DFT results

Formula	Space group	Case	Functional	Remark	Result	measured
trigonal TaSnS2Se2	P-3m1	-	OFR2	-	DOS near E_F (about ±0.4 eV) 0.300 states/eV per atom	-
La3Co4Si4	I-43m	-	r2SCAN	-	average Bader charge of La 1.37 e; average Bader charge of Co -0.47 e; average Bader charge of Si -0.56 e	-
orthorhombic HfZr2Ir2CuAl3	Amm2	-	r2SCAN	-	maximum ρλ over the transport axes 126 ×10⁻¹⁶ Ω m²	-
tetragonal ordered InAs0.5P0.5	I-42d	self-trapped electron polaron	r²SCAN+rVV10	no self-trapped carrier was found	polaron self-trapping energy 0.00 eV	-
Ga2AlSbAs2	Cm	-	PBEsol	-	formation enthalpy -0.26 eV per atom	-
tetragonal GdTaSi	I4/mmm	-	r2SCAN	-	formation enthalpy -0.62 eV per atom	-
rhombohedral CaNi3(CO3)4	R32	-	r²SCAN+U	-	rate of change of the band gap with pressure 15.6 meV/GPa; calculated slope of E_g versus the natural logarithm of volume -1.90 eV; volume dependence of the magnetic moment, ∂ln m/∂ln V 0.00; bulk modulus B 122 GPa	-
tetragonal BaRhPdSn2	I-4m2	-	r2SCAN	-	absorptive part of the interband relative permittivity at 0.5 eV 42; absorptive part of the interband relative permittivity at 0.75 eV 23; absorptive part of the interband relative permittivity at 1 eV 15; absorptive part of the interband relative permittivity at 1.25 eV 14; absorptive part of the interband relative permittivity at 1.5 eV 10; absorptive part of the interband relative permittivity at 2 eV 7.8	-
rhombohedral TlBe2WF8	R-3	-	r²SCAN+U	-	net magnetization 0.25 μ_B/atom	-
Rb2MgTlSb2	Ibam	-	r²SCAN+rVV10	-	Fermi-level density of states g(E_F) in the presence of SOC 0.14 per eV per atom	-
rhombohedral La6CoIn2C	R-3	-	r2SCAN	-	orbital-resolved DOS at E_F for La 5d (eV⁻¹ per La atom) 0.83; orbital-resolved DOS at E_F for La 4f (eV⁻¹ per La atom) 0.083; orbital-resolved DOS at E_F for Co 3d (eV⁻¹ per Co atom) 0.19; orbital-resolved DOS at E_F for In 5s (eV⁻¹ per In atom) 0.009; orbital-resolved DOS at E_F for In 5p (eV⁻¹ per In atom) 0.31; orbital-resolved DOS at E_F for C 2p (eV⁻¹ per C atom) 0.15	-
tetragonal Pd5ZnSe	P4/mmm	electrons as charge carriers	HSE06 + SOC	-	Seebeck coefficient (1e+18 cm⁻³ doping, 300 K) 12 μV/K; Seebeck coefficient (1e+19 cm⁻³ doping, 300 K) 12 μV/K; Seebeck coefficient (1e+20 cm⁻³ doping, 300 K) 12 μV/K; Seebeck coefficient (1e+21 cm⁻³ doping, 300 K) 12 μV/K	-
orthorhombic Fe5Si3	Pbam	-	r2SCAN	-	mean atomic volume 11.2 Å³/atom	Fe5Si3 (P63/mcm): volume 11.58 Å³/atom (diffraction)
Mg2MnWO6	R3	-	r²SCAN+U	without LO-TO splitting	highest phonon wavenumber at q = 0 (without LO–TO splitting) 792 cm-1	-
cubic Mg3Al2Si3O12	Ia-3d	Ti_Al center	DD-RSH-CAM	-	donor level (+/0) above E_v 4.94 eV; donor level (+/0) below E_c 4.30 eV; acceptor level (0/-) above E_v 7.64 eV; acceptor level (0/-) below E_c 1.60 eV	-
trigonal AgSn2Te3	P-3m1	-	r2SCAN	-	formation enthalpy -0.21 eV per atom	-
tetragonal rubidium tetrafluoroaurate	I4/mcm	electrons as charge carriers	HSE06 + SOC	-	Seebeck coefficient (1e+18 cm⁻³ doping, 900 K) -807 μV/K; Seebeck coefficient (1e+19 cm⁻³ doping, 900 K) -609 μV/K; Seebeck coefficient (1e+20 cm⁻³ doping, 900 K) -410 μV/K; Seebeck coefficient (1e+21 cm⁻³ doping, 900 K) -209 μV/K	-
ZrTe(10-11)/MgMoN2(0001) interface	-	-	r²SCAN+rVV10	this method failed a lab check: work of separation	work of separation W_sep 1.34 J m⁻²	-
tetragonal Hf2ON2	I4/mmm	V_Hf center, Δμ at the growth limit of lowest defect ΔH_f	r²SCAN with HSE06 band edges	further charges may be stable	midgap formation energy 9.96 eV	-
HfNb3O6	R-3	-	r2SCAN	-	elastic constant C15 -17.3 GPa	-
β-cerium disulfide	-	-	r2SCAN	-	Fermi-level density of states 0.035 per eV per atom	-
orthorhombic Ga4Al5	Cmmm	-	r2SCAN	-	Fermi-level density of states 0.37 per eV per atom	-
hexagonal Sc5Pt3	P6_3/mcm	-	r2SCAN	-	electron population outside the atomic regions per formula unit 0.16	-
orthorhombic CsAuGa2	Cmcm	-	r2SCAN	-	number of 4p electrons per gallium atom in filled states 2.2; occupied Ga 4p band center relative to the Fermi level -3.09 eV	-